Task: estimate the DFT-PBEsol result for AlTi (Pmma, no. 51).
Answer: frequency of the lowest Γ-point optical mode (negative values denote imaginary frequencies) 145.1 cm-1, average linear CTE at 300 K 9.697 ppm/°C, Gruneisen gamma at 300 K 1.444, Cp (300 K) 46.40 J/(mol K) and 298.15 K entropy 49.32 J/(mol K)
In experiments on AlTi (P4/mmm), the linear thermal expansion coefficient is 11 10⁻⁶/K (296 to 1273 K), the heat capacity is 48.6 J/(mol K) and the standard entropy is 52.3 J/(mol K) (298 K).

Task: estimate the DFT-r2SCAN result for Cr2Pd8Si (Immm, no. 71).
Answer: energy above the convex hull 67 meV atom⁻¹, cohesion energy 4.30 eV per atom, total DOS at the Fermi energy 0.67 per eV per atom, band-structure Sommerfeld coefficient γ_band 17.3 mJ/(mol K²) and density 9.89 g/cm³

Task: estimate the DFT-r2SCAN result for Zr6CuC4 (Cmcm).
Answer: energy above the convex hull 9 meV atom⁻¹, cohesion energy 7.04 eV per atom, total DOS at the Fermi energy 0.38 per eV per atom, band-structure Sommerfeld coefficient γ_band 9.9 mJ/(mol K²) and density 6.64 g/cm³

Task: estimate the DFT-r2SCAN result for Ag2GaInS4 (I-4, no. 82).
Answer: phonon contribution to the entropy (T = 50 K) 54.4 J/(mol K), phonon contribution to the entropy (T = 100 K) 119.2 J/(mol K), phonon contribution to the entropy (T = 200 K) 219.2 J/(mol K), phonon contribution to the entropy (T = 298 K) 289.6 J/(mol K), phonon contribution to the entropy (T = 600 K) 422.4 J/(mol K) and phonon contribution to the entropy (T = 1000 K) 523.2 J/(mol K)

Q: What does DFT-r2SCAN give for In2RhSc6 (P-62m, no. 189)?
A: The energy above the convex hull is 26 meV atom⁻¹, the cohesion energy is 4.37 eV per atom, the total DOS at the Fermi energy is 0.64 per eV per atom, the band-structure Sommerfeld coefficient γ_band is 13.68 mJ/(mol K²) and the density is 4.91 g/cm³.

Task: estimate the PBEsol+DMFT result for Sc2Co3Pt (R-3m).
Answer: Sommerfeld parameter γ 26.532 mJ/(mol K²)

Q: What does DFT-r2SCAN give for Y2VPd9 (P4/mmm)?
A: The energy above the convex hull is 9 meV atom⁻¹, the cohesion energy is 4.82 eV per atom, the total DOS at the Fermi energy is 0.36 per eV per atom, the band-structure Sommerfeld coefficient γ_band is 10.1 mJ/(mol K²) and the density is 10.09 g/cm³.

Task: estimate the r2SCAN+rVV10 result for AsBa8N4 (C2/m, no. 12).
Answer: energy above the convex hull 60 meV atom⁻¹, cohesion energy 3.85 eV per atom, total DOS at the Fermi energy 0.17 per eV per atom, band-structure Sommerfeld coefficient γ_band 5.1 mJ/(mol K²) and density 4.78 g/cm³

Task: estimate the PBEsol+DMFT result for Ge2MgPdPt (I-4m2, no. 119).
Answer: Sommerfeld parameter γ 4.575 mJ/(mol K²)

Q: What does DFT-PBEsol give for Nb2W (I4/mmm, no. 139)?
A: The frequency of the lowest Γ-point optical mode (negative values denote imaginary frequencies) is 175.3 cm-1, the average linear CTE at 300 K is 6.055 ppm/°C, the Gruneisen gamma at 300 K is 1.692, the Cp (300 K) is 73.02 J/(mol K) and the 298.15 K entropy is 97.35 J/(mol K).

Q: What does r2SCAN+rVV10 give for Se2Te (C2, no. 5)?
A: The heat capacity Cv at 50 K is 36.3 J/(mol K), the heat capacity Cv at 100 K is 58.5 J/(mol K), the heat capacity Cv at 200 K is 69.9 J/(mol K), the heat capacity Cv at 298 K is 72.6 J/(mol K), the heat capacity Cv at 600 K is 74.1 J/(mol K) and the heat capacity Cv at 1000 K is 74.7 J/(mol K).

Task: estimate the PBEsol+DMFT result for CrN2Nb2Ta (P4/nmm, no. 129).
Answer: Sommerfeld parameter γ 7.794 mJ/(mol K²)

Task: estimate the DFT-r2SCAN result for AgNiPt2Sc4 (R-3m, no. 166).
Answer: energy above the convex hull 8 meV atom⁻¹, cohesion energy 5.24 eV per atom, total DOS at the Fermi energy 0.59 per eV per atom, band-structure Sommerfeld coefficient γ_band 11.20 mJ/(mol K²), density 8.65 g/cm³ and ΔEf with SOC -0.855 eV per atom

Task: estimate the DFT-r2SCAN result for P7Ta12 (P-6, no. 174).
Answer: energy above the convex hull 47 meV atom⁻¹, cohesion energy 7.09 eV per atom, total DOS at the Fermi energy 0.31 per eV per atom, band-structure Sommerfeld coefficient γ_band 14.1 mJ/(mol K²), density 13.48 g/cm³ and ΔEf with SOC -0.819 eV per atom

Q: What does PBEsol+DMFT give for BMnW (P4/mbm, no. 127) (with the lattice vectors of MoWB)?
A: The Sommerfeld parameter γ is 23.046 mJ/(mol K²).

Task: estimate the PBEsol+DMFT result for CoSc3 (P6_3/mmc, no. 194) (with the lattice vectors of Sc3Sn).
Answer: Sommerfeld parameter γ 23.408 mJ/(mol K²)

Task: estimate the DFT-r2SCAN result for Ag2CuMg4 (R-3m, no. 166).
Answer: energy above the convex hull 73 meV atom⁻¹, cohesion energy 2.44 eV per atom, total DOS at the Fermi energy 0.29 per eV per atom, band-structure Sommerfeld coefficient γ_band 4.76 mJ/(mol K²) and density 4.71 g/cm³

Q: What does r2SCAN+rVV10 give for CdCs2LiSb2 (Ibam, no. 72)?
A: The energy above the convex hull is 55 meV atom⁻¹, the cohesion energy is 2.23 eV per atom, the total DOS at the Fermi energy is 0.67 per eV per atom, the band-structure Sommerfeld coefficient γ_band is 9.54 mJ/(mol K²), the density is 4.87 g/cm³ and the ΔEf with SOC is -0.562 eV per atom.

Q: What does DFT-r2SCAN give for B4Cr2Mo (Immm, no. 71)?
A: The energy above the convex hull is 22 meV atom⁻¹, the cohesion energy is 5.75 eV per atom, the total DOS at the Fermi energy is 0.33 per eV per atom, the band-structure Sommerfeld coefficient γ_band is 5.46 mJ/(mol K²) and the density is 6.61 g/cm³.

Q: What does r2SCAN, harmonic give for Ca7Ge16O40Sn (C2, no. 5)?
A: The edge wavenumber ratio ν_high/ν_low for the first gap in the r2SCAN lattice vibration spectrum (1 in the absence of a gap) is 1.06, the E_ZPE (r2SCAN) is 73.8 meV atom⁻¹ and the vib. entropy (298 K, r2SCAN) is 1107 J/(mol K).

Task: estimate the DFT-r2SCAN result for Mg2PtSrZn (I4mm, no. 107).
Answer: energy above the convex hull 34 meV atom⁻¹, cohesion energy 3.01 eV per atom, total DOS at the Fermi energy 0.44 per eV per atom, band-structure Sommerfeld coefficient γ_band 5.20 mJ/(mol K²), density 5.77 g/cm³ and ΔEf with SOC -0.514 eV per atom

Q: What does DFT-r2SCAN give for CaPdGe2 (Cmcm)?
A: The energy above the convex hull is 34 meV atom⁻¹, the cohesion energy is 4.13 eV per atom, the total DOS at the Fermi energy is 0.36 per eV per atom, the band-structure Sommerfeld coefficient γ_band is 3.36 mJ/(mol K²) and the density is 6.01 g/cm³.

Task: estimate the a learned potential, harmonic, at constant volume, without any electrons' part, on a structure that the potential relaxed and DFT didn't result for Ga5La3O14Si (P3, no. 143).
Answer: constant-volume heat capacity CV at 298 K (MLIP, harmonic approximation) 428 J/(mol K)
When Ga5La3O14Si (P321) is measured, the heat capacity is 457.9 J/(mol K) (single crystal, 300 K).

Q: What does DFT-r2SCAN give for BaAg2TiS4 (I222)?
A: The phonon contribution to the entropy (T = 50 K) is 60.0 J/(mol K), the phonon contribution to the entropy (T = 100 K) is 132.8 J/(mol K), the phonon contribution to the entropy (T = 200 K) is 237.6 J/(mol K), the phonon contribution to the entropy (T = 298 K) is 308.0 J/(mol K), the phonon contribution to the entropy (T = 600 K) is 441.6 J/(mol K) and the phonon contribution to the entropy (T = 1000 K) is 542.4 J/(mol K).

Q: What does DFT-r2SCAN give for FeCoB (Fmmm)?
A: The energy above the convex hull is 45 meV atom⁻¹, the cohesion energy is 5.41 eV per atom, the total DOS at the Fermi energy is 0.51 per eV per atom, the band-structure Sommerfeld coefficient γ_band is 3.60 mJ/(mol K²) and the density is 7.87 g/cm³.

Q: What does DFT-r2SCAN give for CaAu2Al4 (Pnma)?
A: The energy above the convex hull is 22 meV atom⁻¹, the cohesion energy is 3.88 eV per atom, the total DOS at the Fermi energy is 0.27 per eV per atom, the band-structure Sommerfeld coefficient γ_band is 4.55 mJ/(mol K²), the density is 6.96 g/cm³ and the ΔEf with SOC is -0.581 eV per atom.

Task: estimate the PBEsol+DMFT result for Ba2CuO4 (I4/mmm) (on the lattice of Ba2AgO4).
Answer: Sommerfeld parameter γ 2.534 mJ/(mol K²)

Task: estimate the DFT-r2SCAN result for MgRu4Sc5 (P4/mmm, no. 123).
Answer: energy above the convex hull 1 meV atom⁻¹, cohesion energy 5.22 eV per atom, total DOS at the Fermi energy 0.53 per eV per atom, band-structure Sommerfeld coefficient γ_band 12.4 mJ/(mol K²) and density 6.08 g/cm³

Q: What does PBEsol+DMFT give for Ba2TaNbO6 (Pmma) (2 + 2 superlattice)?
A: The Sommerfeld parameter γ is 8.98 mJ/(mol K²).

Q: What does PBEsol, harmonic, at constant volume give for Ca5O6Zn (C2/m, no. 12) (element: Zn)?
A: The PBEsol harmonic phonon heat capacity CV at 298 K is 253 J/(mol K).

Q: What does DFT-r2SCAN give for BNi4Y (P6/mmm, no. 191)?
A: The EPC constant λ is 0.23, the partial λ of the lowest three phonon branches relative to λ_tot is 19 %, the superconducting critical temperature Tc is 0.00 K, the anisotropic superconducting transition temperature is 0.00 K, the electronic specific heat coefficient γ including electron-phonon enhancement is 6.3 mJ/(K² mol of formula units) and the Fermi-level density of states g(EF) summed over spin is 0.36 per eV per atom.
In experiments on it, the Sommerfeld coefficient is 14.1 mJ/(mol K²) (at a low temperature, from the heat capacity).

Task: estimate the DFT-r2SCAN result for Sr3Zn3Ga (C2/m).
Answer: energy above the convex hull 19 meV atom⁻¹, cohesion energy 2.10 eV per atom, total DOS at the Fermi energy 0.65 per eV per atom, band-structure Sommerfeld coefficient γ_band 10.71 mJ/(mol K²) and density 4.50 g/cm³